YSeS (space group #71) | hybrid DFT (HSE06) | theoretical smallest direct gap: 1.64 eV | theoretical band gap in the presence of spin-orbit coupling: 1.22 eV
ordered GeTe0.5S1.5 (space group #5), under uniaxial strain of -1% in the [010] direction | WC | theoretical VBM–CBM gap: 1.58 eV
ordered Hf0.5Ti0.5C (space group #166) | DFT (r2SCAN) | orbital-resolved DOS at EF for Hf 5d (eV⁻¹ per Hf atom): 0.078 | orbital-resolved DOS at EF for Ti 3d (eV⁻¹ per Ti atom): 0.12 | orbital-resolved DOS at EF for C 2p (eV⁻¹ per C atom): 0.14
M′-NdTaO4 | DFT-PBEsol | modulus of elasticity in shear: 70 GPa | modulus of elasticity in tension: 184 GPa
HfTiAl (space group #194) | DFT-PBEsol | modulus of elasticity in shear: 56 GPa | modulus of elasticity in tension: 146 GPa
Na2TlTiBr6 (space group #1) | r2SCAN+U+rVV10 | electric field gradient (EFG) Vzz at thallium nuclei: 3.52 ×10²¹ V/m² | Tl quadrupolar asymmetry parameter ηQ: 0.39 | electric field gradient (EFG) Vzz at titanium nuclei: 8.57 ×10²¹ V/m² | Ti quadrupolar asymmetry parameter ηQ: 0.07 | absolute value of the nuclear quadrupole coupling constant of titanium: 51.2 MHz | highest Ti NQR frequency: 11.0 MHz
Sn10Si5S85 glass (at.%) | r2SCAN+rVV10 (remark: a learned potential made the glass) | harmonic phonon specific heat at 500 K: 0.584 kJ/(kg K) | harmonic phonon specific heat at 600 K: 0.593 kJ/(kg K)
B2SeS2 (space group #109), absolute temperature 600 K | DFT (r2SCAN) | cubic force at classical thermal amplitudes (% of harmonic): 18 | four-phonon percentage of the total scattering rate of heat-carrying phonons: 5 | percentage contribution of tunneling to thermal conductivity: 3
Gd2W4O15 (space group P21/c), (010) surface, ending in half a plane of O over O, O, W, O, half a plane of O and W | DFT (r2SCAN) | magnetization integrated within the sphere around each topmost Gd atom: 6.82 Bohr magnetons
Y3Ir4Ge13 (space group #223) | DFT (r2SCAN) | electric field gradient (EFG) Vzz at yttrium nuclei: 7.12 ×10²¹ V/m² | Y quadrupolar asymmetry parameter ηQ: 0.00
HgBe3S3Te (space group #156) | DFT-PBEsol | polycrystalline shear modulus in the Voigt-Reuss-Hill approximation: 37.06 GPa | aggregate Young's modulus Y (VRH): 94.81 GPa | stiffness matrix element C11: 113.9 GPa | stiffness matrix element C12: 43.64 GPa | stiffness matrix element C13: 41.00 GPa
amorphous Si73Al27 oxynitride with 20% N | r2SCAN+rVV10 (remark: a learned potential made the glass; this method failed its lab check; its conductivities tend to be low) | Allen-Feldman thermal conductivity at 600 K: 1.30 W/mK
LaPdGa2 (space group R-3m) | DFT (r2SCAN) | unscreened Drude plasma energy: 4.37 eV | unscreened plasma energy (minimum over polarisation directions): 2.57 eV | ħω of the lowest plasmon: 12.97 eV | Q_LSP (−ε′/ε″) at 633 nm: 0.46 | absorptance averaged over the solar spectrum in the opaque limit: 40 % | visible light transmittance of a 10 nm film: 40 %
YAgSSe (100) surface (space group #4), 12.5 Å slab | DFT (r2SCAN) | E_vac − E_VBM: 5.41 eV
CH7N7O4 (space group Pc), +3.6% biaxial strain in the (001) plane | r2SCAN+D3(BJ) | mean atomic volume: 9.2 Å³/atom; vs lab value: unstrained CH7N7O4 (Pc): volume = 9.59 Å³/atom (293 K, diffraction)
EuMnO3 (space group #62) | AM05 | isotropic modulus of rigidity: 75.1 GPa | polycrystalline elastic modulus E: 195 GPa | aggregate Poisson's ratio: 0.298 | stiffness matrix element C11: 230 GPa | stiffness matrix element C12: 101 GPa | stiffness matrix element C13: 115 GPa
CaS2 (space group #205) | vdW-DF-C09 | compression modulus: 51 GPa
Hf3NbPd2 (space group #123) | DFT (r2SCAN) | spectral extent of optical hyperbolicity: 0.00 eV | average imaginary part of the interband relative permittivity (800–2500 nm): 43
ordered CeSb0.8As0.2 (space group #139) | r2SCAN+rVV10 | magnetic moment per atom: 0.00 Bohr magnetons per atom
ZnAl2SiN4 (space group I-42m), temperature: 300, grain: 20 | DFT (r2SCAN) | lattice thermal conductivity along the c axis at room temperature (BTE, r2SCAN): 72.41 W/mK
ordered MgSn0.5Ge0.5N2 (space group #31) | DFT (r2SCAN) | modulus of elasticity in shear: 77.7 GPa | modulus of elasticity in tension: 198 GPa | Poisson ratio: 0.28 | ρ: 4.82 g/cm^3 | bulk modulus (K): 148 GPa | universal elastic anisotropy index: 0.13
Ag3VSeS3 (space group R3m) | r2SCAN+SOC (remark: The undoped crystal's own electrons and holes change the coefficient by 10 μV/K or more up to 10¹⁸ per cm³ at 600 K and up to 10¹⁹ at 900 K, and the second set's often at heavier doping and lower temperature too. Those values hang on the gap, and on giving electrons and holes the same relaxation time. r2SCAN usually makes a gap too narrow. HSE06 gives these bands a gap of 1.67 eV) | σ/τ (undoped, 600 K): 0.0072 ×10¹⁸ per Ω m s | σ/τ (undoped, 900 K): 0.18 ×10¹⁸ per Ω m s
ordered BeGeAs1.5P0.5 (space group #5), missing P atom | r2SCAN with HSE06 band edges (remark: further charges may be stable) | acceptor ionization energy (0/−): 0.69 eV | charge-state transition level (0/−) under the CBM: 0.64 eV
Mg4PdAu3 (space group #166) | DFT (r2SCAN) | modulus of elasticity in shear: 37.2 GPa | modulus of elasticity in tension: 98.8 GPa | Poisson ratio: 0.33 | ρ: 9.68 g/cm^3 | bulk modulus (K): 95.2 GPa | universal elastic anisotropy index: 1.7
Li2TiF6 (space group P42/mnm) | M08-HX | theoretical smallest direct gap: 10.80 eV
Y8C2BiAs3 (space group #38) | hybrid DFT (HSE06) (remark: doubtful: it includes the strain energy of another functional's geometry) | formation energy from the elements: -0.94 eV/atom
La3YLu2Se3S3 (space group Cm) | HSE12s | theoretical VBM–CBM gap: 0.00 eV
Si0.63Sc0.27Ti0.1O1.38N0.324 glass | a learned potential | mass density: 2.876 g/cm^3 | number of atoms per unit volume: 76.458 atoms/nm³ | coordination number averaged over all cations: 4.520
Y3IrPt2Zn3 (space group P-62m) | DFT (r2SCAN) | L* (CIELAB colour): 76 | a*: 9 | b*: 6 | CIELAB chroma C*: 11
Pb0.633Cr0.367Te (space group #225), statistically disordered mixed crystal | r2SCAN+rVV10 | average magnitude of the local Cr spin moment (atomic spheres): 3.83 Bohr magnetons | average magnitude of the local Te spin moment (atomic spheres): 0.09 Bohr magnetons
stannite Cu2ZnSiS4 (space group I-42m), Zn on Si's site | r2SCAN with HSE06 band edges (remark: further charges may be stable) | charge-state transition level (−/2−) referenced to the VBM: 1.30 eV | charge-state transition level (−/2−) under the CBM: 1.24 eV
Rb3RuO3 (space group #63) | DFT (r2SCAN) | Weiss temperature: -5.4 K